When Zr4Ag5 (space group I4/mmm) is calculated with r2SCAN, the volume is 20.0 Å³/atom.

We ran SOGGA on tetragonal HfMo5Ga2 (space group #115) and found that its volume is 15.4 Å³/atom.

When Mn3Ga2Al (space group Cmmm) is calculated with r2SCAN, the volume is 13.5 Å³/atom.

Experimentally, VPt (P4/mmm) has a volume of 14.08 Å³/atom (diffraction). When L10 VPt is calculated with optB86b-vdW, the volume is 14.0 Å³/atom.

When orthorhombic FeAg3F7 (space group #65) is calculated with PBEsol, the volume is 13.8 Å³/atom.

We ran HSE06 on ZnPt2In (space group Pmm2) and found that its volume is 16.1 Å³/atom.

When rhombohedral Sn2MoSiO6 (space group #146) is calculated with r2SCAN+rVV10, the volume is 14.7 Å³/atom.

As measured, unstrained AgAlO2 (P63/mmc) has a volume of 11.09 Å³/atom (diffraction). When delafossite AgAlO2 (space group #166) (biaxially strained by +2.4% in the (10-10) plane) is calculated with PBEsol, the volume is 11.4 Å³/atom.

When Ca2Au3Zn (space group Cm) is calculated with r2SCAN, the volume is 21.7 Å³/atom.

When monoclinic La3Ag2In2 (space group #12) is calculated with r2SCAN, the volume is 29.6 Å³/atom.

In the lab, Cu2ZnSnSe4 (I-42m) shows a volume of 22.93 Å³/atom (diffraction). We ran vdW-DF-C09 on stannite Cu2ZnSnSe4 and found that its volume is 23.7 Å³/atom.

We ran r2SCAN+U+rVV10 on V3Br7Cl (space group P3m1) and found that its volume is 26.0 Å³/atom.

When triclinic Ra2As2O7 (space group #2) is calculated with r2SCAN, the volume is 17.7 Å³/atom.

We ran r2SCAN+rVV10 on tetragonal Cs2CdCl2F2 (space group #139) and found that its volume is 25.6 Å³/atom.

When hexagonal ScTi2B6 (space group #191) is calculated with r2SCAN, the volume is 9.0 Å³/atom.

When hexagonal GdFe4B (space group #191) is calculated with r2SCAN, the volume is 13.2 Å³/atom.